First-principles data

Calculations on magnesium lead tin telluride (MgPbSn2Te4) (P2/m, no. 10) with DFT-LDA yield a mean atomic volume of 29.5 Å³ per atom.
Calculations on ThMg2Si2 (P4/mmm) with r2SCAN meta-GGA yield an E$_{f}$ of -0.45 eV/atom.
With r2SCAN meta-GGA, we obtain for PrCr2Si2C (P4/mmm) a R(450 nm) of 47 %, a R(550 nm) of 48 %, a R(633 nm) of 45 % and a R(650 nm) of 46 %.
Calculations on the (001) surface of Ag2BeSnS4 (I-42m) (ending in half a plane of Ag over 2 S) with r2SCAN meta-GGA yield a specific surface energy of 0.53 J m⁻².
With r²SCAN with HSE06 band edges, we obtain for the point defect Se$_{\mathrm{i}}$ in Be$_{2}$ZnSe$_{3}$ (#9) (under the most favorable growth conditions for the defect) (remark: further charges may be stable) an energy of formation for net charge +2 with the electron chemical potential at the VBM of 2.56 eV, an energy of formation for net charge +1 with the electron chemical potential at the VBM of 2.94 eV, an energy of formation for net charge 0 with the electron chemical potential at the VBM of 3.42 eV and an energy of formation for net charge -2 with the electron chemical potential at the VBM of 8.87 eV.
With r2SCAN meta-GGA, we obtain for the (10-12) surface of YAu2Ga (P63/mmc) (ending in 2 Au over YAu) a work function Φ of 4.27 eV.
Calculations on Ti$_{3}$CO$_{3}$ (#11) with r2SCAN meta-GGA yield an elastic stiffness C46 of -15.0 GPa.
With r2SCAN meta-GGA, we obtain for V6CoPt (Pm-3) a V-3d N(E$_{F}$) per eV per V atom of 0.91, a Co-3d N(E$_{F}$) per eV per Co atom of 0.74 and a Pt-5d N(E$_{F}$) per eV per Pt atom of 0.24.
Calculations on W$_{3}$Ge (#123) with DFT (PBEsol) yield a mean atomic volume of 15.3 Å³ per atom.
With r²SCAN+rVV10, we obtain for BiAgRbCs (#40) an Ag–Bi nearest-neighbor distance of 2.77 Å, a Rb–Ag nearest-neighbor distance of 3.82 Å and a Cs–Rb nearest-neighbor distance of 3.84 Å.
With r²SCAN+rVV10, we obtain for CuSr$_{2}$AsP (#59) an avg. Bader vol. (Sr) of 19.6 Å³, an avg. Bader vol. (Cu) of 16.5 Å³, an avg. Bader vol. (As) of 38.5 Å³ and an avg. Bader vol. (P) of 31.0 Å³.
With r2SCAN meta-GGA, we obtain for PuSr$_{2}$RbO$_{5}$ (#71) an energy offset ΔE to the next same-spin valence band of 0.12 eV.
Calculations on PuPbNa$_{2}$F$_{8}$ (#47) with HSE06 hybrid DFT yield a calculated E$_{g}$ (direct) of 2.13 eV.
With r²SCAN+rVV10 shifted to the HSE06 gap, we obtain for CsCaInCl6 (P312) an index of refraction at 589 nm for light polarized perpendicular to the c-axis of 1.65 and a n (E ∥ c, λ = 589 nm) of 1.64.
With r2SCAN meta-GGA, we obtain for NiRuPt2 (I4/mmm) a N(E$_{F}$) including spin-orbit coupling of 1.03 per eV per atom and a cohesion energy calculated with SO coupling of 5.25 eV/atom.
Calculations on Sn$_{2}$IF$_{3}$ (#63) with r2SCAN meta-GGA yield a ∂E$_{g}$/∂p of -142 meV/GPa, a calculated volume deformation potential of the band gap a$_{V}$ of 2.40 eV, a calculated volume deformation potential of the minimum direct band gap of 2.03 eV and a bulk modulus −V(∂P/∂V) of 16.9 GPa.
Calculations on Zn$_{2}$Mg$_{2}$SSe$_{2}$Te (#38) with DFT (PBEsol) yield a m$_{e}$* of 0.16 m_0.
With r²SCAN + SOC, we obtain for holes in the valence band of beryllium hydroxide (#19) a thermoelectric power (TEP) at 300 K with doping of 1e+18 per cubic centimetre of 688 μV K⁻¹, a thermoelectric power (TEP) at 300 K with doping of 1e+19 per cubic centimetre of 491 μV K⁻¹, a thermoelectric power (TEP) at 300 K with doping of 1e+20 per cubic centimetre of 305 μV K⁻¹ and a thermoelectric power (TEP) at 300 K with doping of 1e+21 per cubic centimetre of 164 μV K⁻¹.
Calculations on NbZrC$_{2}$ (#164) (spin-orbit: if heavy) with isotropic Eliashberg theory in r²SCAN yield an isotropic Migdal–Eliashberg critical temperature of 9.0 K.
When Na2UO4 (Pccn) is measured, the volume is 14.49 Å³/atom (diffraction). With r²SCAN+rVV10, we obtain for sodium monouranate (#10) a mean atomic volume of 15.0 Å³ per atom.
With r²SCAN+U+rVV10 shifted to the HSE06 gap, we obtain for Fe$_{2}$NaKCl$_{8}$ (#12) a n (E ∥ a, λ = 589 nm) of 1.74, an index of refraction along b at a wavelength of 589 nm of 1.76 and a refractive index along c* at a wavelength of 589 nm of 1.80.
With r2SCAN meta-GGA, we obtain for PtLaP (#109) an average partial charge on lanthanum by Bader partitioning of 1.68 e, an average partial charge on platinum by Bader partitioning of -0.96 e and an average partial charge on phosphorus by Bader partitioning of -0.72 e.
With HSE06 + SOC, we obtain for the junction between InGaAs (68.75% In) and In$_{0.625}$Al$_{0.375}$As$_{0.25}$P$_{0.75}$ (substrate: InP(001)) a conduction band offset E$_{c}$(second layer) − E$_{c}$(first layer) of 0.784 eV, a valence band offset E$_{v}$(first layer) − E$_{v}$(second layer) of 0.470 eV, a calculated energy gap of the first layer of 0.477 eV and a calculated energy gap of the second layer of 1.73 eV.
Calculations on Au$_{4}$CaGe$_{2}$ (#12) with r2SCAN meta-GGA yield an imaginary part of the interband dielectric function at 3 eV of 11 and an imaginary part of the interband dielectric function at 5 eV of 6.2.